First-principles data

| formula | space group | case | method | remark | result | expt. |
|---|---|---|---|---|---|---|
| WTeSe | P-3m1 | - | HSE06+D3 | - | calculated minimum direct energy gap 1.91 eV; D_calc 10.33 g cm⁻³; formation energy ΔE_cp relative to the most competing phases 34 meV/atom | - |
| IrTeI | P6₃mc | - | r2SCAN+rVV10 | - | D_calc 8.84 g cm⁻³; formation energy ΔE_cp relative to the most competing phases 56 meV/atom; crystal binding energy relative to isolated atoms 4.05 eV atom⁻¹ | - |
| LuNiBi | P63mc | - | DFT-r2SCAN | - | D_calc 11.75 g cm⁻³; formation energy ΔE_cp relative to the most competing phases 117 meV/atom; crystal binding energy relative to isolated atoms 4.33 eV atom⁻¹; DOS at E_F 0.09 per eV per atom | - |
| Mg₄GeSiO₈ | P3m1 | (0001) in-plane biaxial strain of +1.5% | DFT-PBEsol | - | calculated band gap 3.7 eV | - |
| P-doped ZnTe (10^19.87 cm⁻³) grown at 1000 °C with an anion share of 0.3 | - | - | VASP (PBEsol with hybrid band edges) | - | log₁₀(p/cm⁻³) 19.81; acceptor energy level 0.0447 eV; compensating charge density (log10 of the value in cm⁻³) 18.94; dopant supersaturation 0.279 eV | - |
| NbZrN₂ | P-6m2 | - | DFT-PBE | doubtful | Fermi-surface average of v_F 4.194 10⁵ m/s | - |
| CsTl4I5 | P4/mmm | - | rev-vdW-DF2 | - | cell volume per atom 39 Å³/atom | - |
| rhombohedral aluminum carbide | - | uniaxially strained by +0.8% along [0001] | DFT-r2SCAN | - | cell volume per atom 11 Å³/atom | unstrained Al4C3 (R-3m): volume 11.42 Å³/atom (diffraction) |
| Zr₆OsPb₂ | P-62m | - | derived from our DFT code (r2SCAN) and from Eliashberg theory (on PBEsol's linear response) | - | μ₀H_c(0 K) 135 mT | - |
| K5Cl3Br2 | C2/m | - | HSE06@PBE | - | calculated width of the largest electronic gap close to E_F 5.667 eV; calculated electronic gap between occupied and empty levels 5.667 eV | - |
| Ni₆GaGe₂ | P-62m | - | DFT-r2SCAN | - | shear modulus 68.5 GPa; Young's modulus 183 GPa | - |
| Ba₂NiTeO₆ | Fm-3m | - | DFT-r2SCAN | - | cell volume per atom 13 Å³/atom | Ba2NiTeO6 (R-3m): volume 13.87 Å³/atom (diffraction) |
| Co₅H | P-3m1 | - | DFT-r2SCAN | - | D_calc 8.81 g cm⁻³; crystal binding energy relative to isolated atoms 4.28 eV atom⁻¹; DOS at E_F 0.84 per eV per atom | - |
| Li₃Zn₂Si₂ | P3m1 | - | r2SCAN+rVV10 | - | spin polarization P of the electric current (P < 0 for minority spin) 0.0 %; v_F (rms) 6.58 10⁵ m/s; ħω_p (minimum over directions) 0.99 eV; ρ_0λ 21.1 10⁻¹⁶ Ω m²; ρλ along the best axis 15.0 10⁻¹⁶ Ω m²; ρλ along the worst axis 117.5 10⁻¹⁶ Ω m² | - |
| WS₂ doped to 10^20.5 cm⁻³ with tantalum, grown at 950 °C in 10^−3.5 bar of hydrogen with the anion chemical potential a fraction 0.7 of the way from the anion-poor to the anion-rich limit, and subsequently annealed at 425 °C | - | - | VASP (PBEsol) | hydrogen from H2 or its compound with the anion, whichever gives it the lower chemical potential; an upper limit | compensating charge density (log10 of the value in cm⁻³) 12 | - |
| Ga₃Al₂SiSb₄ | C2 | - | DFT-r2SCAN | - | net spin moment 0.0 Bohr magnetons per atom | - |